Computed values

We ran r2SCAN+rVV10 with dielectric-dependent hybrid r2SCAN band edges on cubic CdSe (100) deposited on cubic CdS (100), coincidence cell 2 and found that its VBM of CdSe relative to CdS is 0.63 eV.

When SrN2I2 (C2/m) is calculated with r2SCAN shifted to the HSE06 gap+SOC, the photon energy hν at the 1 per micron onset of direct absorption is 5.37 eV, the theoretical offset of the absorption onset above the band gap is 0.52 eV, the photon energy hν at the 10 per micron onset of direct absorption is 5.41 eV, the 589 nm absorption coefficient due to k-conserving transitions is 0.00 per μm and the maximum theoretical PV efficiency for a 0.5-micrometer-thick absorber (direct absorption only) is 0.0 %.

When Ca3Al2Si2 (Immm) is calculated with HSE06+SOC, the a-axis Seebeck coefficient αa (undoped, T = 300 K) is -4 μV/K, the a-axis Seebeck coefficient αa (undoped, T = 600 K) is -9 μV/K, the a-axis Seebeck coefficient αa (undoped, T = 900 K) is -15 μV/K, the intrinsic Seebeck coefficient along the b axis at 300 K is 5 μV/K, the intrinsic Seebeck coefficient along the b axis at 600 K is 9 μV/K and the intrinsic Seebeck coefficient along the b axis at 900 K is 12 μV/K.

When calcium aluminum arsenide (Ca₃Al₂As₄) (C2/c, No. 15) is calculated with HSE06+SOC, the intrinsic carrier conc. (T = 900 K) is 1.7e+15 cm⁻³.

When TiO(SeO₄) (Pnma, No. 62) is calculated with r2SCAN shifted to the HSE06 gap, the index of refraction along a at a wavelength of 589 nm is 1.87, the refractive index at 589 nm for light polarized along b is 2.07 and the refractive index for 589 nm light polarised parallel to the c-axis is 1.92.

When Th(HSO4)2(SO4) (P-1) is calculated with HSE, the theoretical minimum direct band gap is 6.91 eV, the theoretical band gap with SOC is 6.83 eV and the theoretical min. direct gap (incl. SOC) is 6.86 eV.

When cobalt niobium telluride (CoNbTe₂) (P2₁/c, No. 14) (double counting: fixed, kelvin: 600) is calculated with PBEsol+DMFT at 600 K with a fixed double counting, the minimum of the magnetic-ion character at the VBM and at the CBM (DMFT, 0 if gapless or if the gap is set by a wide band) is 0.00 %.

When Ag2AlGaS4 (P3m1) (3 + 3 superlattice) is calculated with GGA-PBEsol, the cell volume per atom is 18.1 Å^3/atom.

We ran r2SCAN+SOC on mobile holes (h⁺) in CdAl₄P₄Se (R3m, No. 160) and found that its peak thermoelectric power factor per relaxation time at 300 K for a thermopower magnitude of 100 μV/K or more is 2.7 ×10¹⁰ W/(m K² s) and its peak thermoelectric power factor per relaxation time at 600 K for a thermopower magnitude of 100 μV/K or more is 12 ×10¹⁰ W/(m K² s).

When strontium lead oxide (SrPbO₂) (P2₁/m, No. 11) (temperature: 300) is calculated with Boltzmann equation in the hybrid HSE06+D3 (remark: relaxed again to a c axis 8% shorter than its try's), the average lattice thermal conductivity at 300 K from the Boltzmann transport equation (HSE06) is 4.54 W/m-K, the lowest directional lattice thermal conductivity at 300 K from the Boltzmann transport equation with HSE06 is 1.42 W/m-K, the highest-to-lowest directional ratio of lattice thermal conductivity κl at 300 K obtained by solving the BTE with HSE06 is 5.79, the HSE06-BTE average phonon linewidth normalized by frequency at 300 K is 3.08 % and the off-diagonal fraction κOD/κL at 300 K from phonon Boltzmann transport at the HSE06 level is 3.97 %.

When magnesium chromium oxide (Mg₃Cr₂O₈) (C222₁, No. 20) is calculated with r2SCAN+U and HSE06, the longitudinal e_max is 0.13 C/m2, the effective d33 along the optimum direction is 0.7 pC/N, the maximum shear piezoelectric charge constant is 6.5 pC/N, the abs(dh) is 0.0 pC/N, the effective g33 along the optimum direction is 7.0 mV m/N and the highest electromechanical coupling constant K² (thickness mode) is 0.1 %.

We ran HSE06+SOC on n-type carriers in potassium barium copper sulfide (K₃BaCu₇S₆) (C2/m, No. 12) and found that its max. power factor/τ (T = 300 K) is 7.2 ×10¹⁰ W/(m K² s), its max. power factor/τ (T = 600 K) is 14 ×10¹⁰ W/(m K² s) and its max. power factor/τ (T = 900 K) is 20 ×10¹⁰ W/(m K² s).

We ran r²SCAN on a (201)-oriented surface of intermetallic TaFePd₆ (P4/mmm, No. 123) and found that its oxygen adsorption energy calculated with the r²SCAN functional is -1.09 eV, its adsorption energy of CO calculated with the r²SCAN functional is -1.16 eV and its difference in adsorption energy (O minus CO) at the r2SCAN level is 0.074 eV.

We ran r²SCAN on UCo4Sn (F-43m) and found that its CIELAB lightness L* is 80, its CIELAB a* (+ red, − green) is 4, its b* coordinate in CIELAB colour space is 3 and its CIELAB chroma C* is 5.

We ran r2SCAN+rVV10 on SbSBr (antimony sulfide bromide) (Pnma, No. 62) and found that its theoretical minimum direct band gap is 2.11 eV and its theoretical band gap with SOC is 1.88 eV. In experiments on SbSBr (Pnma), the band gap is 2.22 eV and the band gap is 2.2 eV (single crystal, photoconductivity spectrum).

We ran PET-OMat-S (machine-learned potential) on Sn at the Bi position (11-fold site) in intermetallic Au₄AgIn₃Bi₂ (P3m1, No. 156) (on 1 of 6 sublattice sites) and found that its ΔE_sub is -0.27 eV.

We ran r²SCAN on Ag6In5Ga (Immm) and found that its Drude plasma frequency is 8.08 eV, its square root of the mean-square Fermi velocity is 12.7 ×10⁵ m/s, its electrical resistivity times electron MFP is 10.0 ×10⁻¹⁶ Ω m², its lowest free-carrier plasma energy is 7.37 eV, its highest plasma frequency ωp in any direction is 8.54 eV and its resistivity × MFP along the best axis is 8.95 ×10⁻¹⁶ Ω m².

We ran r²SCAN on Pt2InSe3 (P-3m1) and found that its average interband contribution to Im(ε) in the 800–2500 nm range is 31.

When CaMn(CO3)2 (R-3) is calculated with r2SCAN+U, the electric field gradient (EFG) Vzz at calcium nuclei is -1.62 ×10²¹ V/m², the quadrupole asymmetry parameter for calcium is 0.00, the unsigned quadrupole coupling constant (QCC) of Ca is 1.59 MHz, the Ca NQR frequency ν_NQR (highest line) is 0.342 MHz, the electric field gradient (EFG) Vzz at manganese nuclei is -0.91 ×10²¹ V/m² and the quadrupole asymmetry parameter for manganese is 0.01.

We ran GGA-PBEsol on a (111)-oriented surface of L12 Fe₃Ge (8.3 Å thick film) and found that its WF is 4.79 eV.

When barium gold oxide (BaAuO₂) (C2/m, No. 12) is calculated with r²SCAN, the r²SCAN bandgap excluding SOC is 1.58 eV.

When beryllium zinc selenide (BeZn₆Se₇) (R3m, No. 160) is calculated with GGA-PBEsol, the cell volume per atom is 21.6 Å^3/atom.

We ran HSE on ZnAlSbTe (Pmn2₁, No. 31) and found that its formation energy is -0.44 eV per atom.

We ran r²SCAN on RhBF₆ (P1̄, No. 2) and found that its theoretical minimum direct band gap is 1.52 eV.